First-principles data

CrPt3 in P63/mmc, hexagonal, udud magnetic order by LDA => net moment 0.00 μB/atom; vs measured: Cr0.25Pt0.75 (Pm-3m): saturation moment per atom = 0.63 μB (spontaneous magnetization)
Zr2MnPd9 in P4/mmm, tetragonal by r²SCAN => net moment 0.37 μB/atom
Ca4N2S in Pnma, orthorhombic by r²SCAN => net moment 0.00 μB/atom
AgMnInCl6 in P42nm, tetragonal by r2SCAN+U => net moment 0.00 μB/atom